Simulation summary

With r²SCAN+rVV10, we obtain for BiFMg2Se3 (C2/m, monoclinic) a volume of 22 Å3/atom.
With r²SCAN+rVV10, we obtain for CaY3 (P-6m2, hexagonal) a volume of 35 Å3/atom.
With HSE06, we obtain for Al4BaO8Pb (Pm, monoclinic) a volume of 15 Å3/atom.
With r²SCAN+rVV10, we obtain for Cr3O8Rb (C2/m, monoclinic) a volume of 15 Å3/atom.
Calculations on GeSe (F-43m, cubic) with rev-vdW-DF2 yield a volume of 31 Å3/atom. In the lab, GeSe (Pnma) shows a volume of 22.57 Å³/atom (diffraction).
Calculations on MoSi2-type AlAu2 (I4/mmm, tetragonal) ([110] axis strained uniaxially by +1.6%) with LDA yield a volume of 16 Å3/atom.
With r²SCAN, we obtain for Bi2CSr6 (Fm-3m, cubic) a volume of 35 Å3/atom.
Calculations on Cr5S2Se6 (P-3m1, trigonal) with r²SCAN yield a volume of 20 Å3/atom.
Calculations on Cu4InZr (F-43m, cubic) with r²SCAN yield a volume of 15 Å3/atom.
Calculations on Ti3ZrBi2P2 (P3m1) (P3m1 order with 27% unlike pairs) with PBEsol yield a volume of 19 Å3/atom.
Calculations on Nb3Pd2Rh3 (Pmmm, orthorhombic) with r²SCAN yield a volume of 15 Å3/atom.
With r²SCAN+D4, we obtain for LiSbO2 (C2/c) a volume of 15 Å3/atom.
Calculations on ilmenite CdO3Sn (R-3, rhombohedral) ([1-100] axis strained uniaxially by -1.2%) with HSE06 yield a volume of 13 Å3/atom.
With r²SCAN, we obtain for CaCoLa2Sr (P4/mmm, tetragonal) a volume of 36 Å3/atom.
With PBEsol, we obtain for CdHg3Se5Zn (Imm2, orthorhombic) (under 8 GPa) a volume of 24 Å3/atom.
Calculations on PtTa2V3 (P6_3/mmc, hexagonal) with r²SCAN yield a volume of 15 Å3/atom.
Calculations on YPd (Cmcm) with PET-MAD-S 1.6 (machine-learned potential) yield a volume of 22 Å3/atom.
With r²SCAN, we obtain for Hf2GeAs3 (P-4m2) a volume of 19 Å3/atom.
Calculations on Al4AsP3 (P3m1, trigonal) with LDA yield a volume of 21 Å3/atom.
With HSE06+D3, we obtain for Al2S2ClBr (Cm) a volume of 27 Å3/atom.
Calculations on Fe2MnGa (F-43m) with r²SCAN yield a volume of 13 Å3/atom.
With r²SCAN+U, we obtain for Cd2MnO6Pu (R-3, rhombohedral) a volume of 13 Å3/atom.
Calculations on Ag3Ge (Pm-3m, cubic) with PET-OMat-S (machine-learned potential) yield a volume of 18 Å3/atom.
With r²SCAN0, we obtain for CdCsSe3Tb (Cmcm, orthorhombic) a volume of 32 Å3/atom. Experimentally, it has a volume of 31.23 Å³/atom (153 K, diffraction).